Simulation summary

## ordered Ba0.5Sr0.5PtO3 (Pmmn, no. 59)
HSE results
calculated E_g: 2.60 eV

## InAg2TlCl6 (R3, no. 146)
r2SCAN+rVV10 results
VB1–VB2 splitting: 0.00 eV

## C24H16S2 (P2_1/c, no. 14), pressure: 2 GPa
SCC-DFTB+LJ (tight binding) results
remark: doubtful
electron effective mass m*: 2.99 mₑ

## Zn2Sr2Ba (C2/c, no. 15)
r²SCAN results
avg. Bader charge (Ba): 1.05 e
avg. Bader charge (Sr): 0.76 e
avg. Bader charge (Zn): -1.28 e

## film of Pt(110) on Ge(110), lattice match 2
r2SCAN+rVV10 with HSE06 band edges results
remark: this method failed a lab check: a barrier's change between two metals on one substrate
Schottky barrier to the conduction band: 0.563 eV
Schottky barrier to the valence band: 0.108 eV
experiment: Pt on Ge: Schottky barrier for electrons = 0.57 eV (single crystal, (100) face, n-type, sputtered Pt, ideality factor 1.08, I-V)

## orthorhombic indium vanadate
r2SCAN, of the electrons alone, at long wavelengths results
n_max − n_min: 0.073
refractive index n: 1.966

## IrRh5Cr6 (Immm, no. 71)
r²SCAN results
magnetic moment per atom: 0.00 μ_B/atom

## AuMoZr2 (P4/mmm, no. 123), strained +2.25% in shear between [100] and [001]
MS-PBEl results
density of states within about 0.2 eV of the Fermi energy: 0.768 states/eV per atom
average Fermi velocity: 4.000 10⁵ m/s
E_strained − E_unstrained: 0.978 meV per atom
shear component of the stress tensor: 0.822 GPa

## Zr2Pt2GaBi (I-42d), self-trapped hole
r²SCAN results
remark: no self-trapped carrier was found
stabilisation energy of the self-trapped state: 0.00 eV

## Ag6Zn5Sn (P2/m)
r²SCAN results
ρλ product along the least favorable axis: 12.2 ×10⁻¹⁶ Ω m²

## Al5IrTi (P4/mmm, no. 123)
r²SCAN results
cell volume per atom: 16.2 Å³/atom

## HfSnPtS6 (P312)
BEEF-vdW results
formation enthalpy: -0.76 eV/atom

## cubic vacancy-ordered double perovskite rubidium hexaiodotellurate, electrons
HSE06 with spin–orbit coupling results
Seebeck coefficient α for a doping density of 1e+18/cm³ at 600 K: -538 μV/K
Seebeck coefficient α for a doping density of 1e+19/cm³ at 600 K: -341 μV/K
Seebeck coefficient α for a doping density of 1e+20/cm³ at 600 K: -160 μV/K
Seebeck coefficient α for a doping density of 1e+21/cm³ at 600 K: -37 μV/K

## Sc4Ir2In5 (P2/m)
r²SCAN results
elastic modulus c46: 4.8 GPa

## LaNi12 (I4/mmm)
r²SCAN results
formation enthalpy: -0.05 eV/atom

## MnNa6Br8 (Fm-3m, no. 225)
r2SCAN+U+rVV10 results
electron effective mass m*: 0.41 mₑ

## VSeCl (C2/m, no. 12)
r2SCAN+rVV10 results
principal component of the electric field gradient at the vanadium site: 3.27 ×10²¹ V/m²
V-site field-gradient asymmetry parameter: 0.23
absolute value of eQV_zz/h at the vanadium nucleus: 4.11 MHz
highest-frequency V NQR line: 0.877 MHz
principal component of the electric field gradient at the selenium site: -5.74 ×10²¹ V/m²
Se-site field-gradient asymmetry parameter: 0.32

## BiSc6Sb3As2 (C2/m, no. 12)
r²SCAN results
avg. Bader charge (Sc): 1.61 e
avg. Bader charge (Bi): -1.45 e
avg. Bader charge (Sb): -1.56 e
avg. Bader charge (As): -1.76 e

## Cs2WF6 (P-3m1)
r2SCAN+U results
in-plane (ab) hole effective mass: 30 mₑ
m_h* (∥ c): 40 mₑ

## ZrKTe2 (R3m, no. 160)
r2SCAN+rVV10 results
elastic modulus c11: 57.4 GPa
elastic modulus c13: 26.9 GPa
elastic modulus c33: 72.1 GPa
elastic modulus c44: 25.5 GPa
elastic modulus c14: -4.5 GPa

## AlGa2N3 (150) (Cmc2_1, no. 36)
r2SCAN+rVV10 results
surface energy γ: 2.33 J m-2

## Xe (Pm-3n)
r2SCAN+D3(BJ) results
calculated E_g: 6.67 eV
experiment: Xe (solid): band gap = 9.28 eV (Wannier exciton series limit, exciton absorption spectra)

## t-selenium, +0.8% equibiaxial strain in (11-20)
r2SCAN+D3(BJ) results
calculated E_g (direct): 1.170 eV
experiment: unstrained Se (P3221): smallest direct gap = 1.95 eV (at an unstated temperature)

## CH6ClN2NaO2 (Pmn2_1, no. 31)
r2SCAN with spin–orbit coupling results
r2SCAN E_g w/ SOC: 5.62 eV

## BiLi2TlCl6 (R-3, no. 148), pressure: 0.5 GPa
r²SCAN results
electron effective mass m*: 0.83 mₑ

## VErCsBr6 (P312, no. 149)
HSE results
remark: 4f moments left out
magnitude of the largest V magnetic moment within atomic spheres: 2.60 μB

## Cr2GeO4F2 (Pnma, no. 62)
HSE results
magnitude of the largest Cr magnetic moment within atomic spheres: 2.41 μB

## AgZn2AlS4 (I-4)
r²SCAN results
cell volume per atom: 20.4 Å³/atom

## RuSc2 (I4/mmm, no. 139)
r²SCAN results
g(E_F): 0.12 per eV per atom

## C5H11Cl2N3 (P2_1, no. 4)
r2SCAN+rVV10 shifted to the HSE06 gap results
long-wavelength refractive index: 1.67
clamped-ion dielectric permittivity ε(∞): 2.78
optical constant n at 589 nm: 1.69
long-wavelength Δn: 0.104
Δn at 589 nm: 0.111
reciprocal dispersive power: 43

## Sn4MoTi (I4/mcm, no. 140)
r²SCAN results
per-atom electron population of the occupied Ti(3d) states: 2.8
occupied Ti 3d band center relative to the Fermi level: -1.72 eV
per-atom electron population of the occupied Mo(4d) states: 5.6
occupied Mo 4d band center relative to the Fermi level: -1.98 eV
per-atom electron population of the occupied Sn(5s) states: 1.4
occupied Sn 5s band center relative to the Fermi level: -7.28 eV

## NbS2Cl2 (C2/m, no. 12)
r2SCAN+rVV10 results
vibrational free energy F_vib at T = 50 K: 45 meV per atom
vibrational free energy F_vib at T = 100 K: 43 meV per atom
vibrational free energy F_vib at T = 200 K: 29 meV per atom
vibrational free energy F_vib at T = 298 K: 6 meV per atom
vibrational free energy F_vib at T = 600 K: -104 meV per atom
vibrational free energy F_vib at T = 1000 K: -309 meV per atom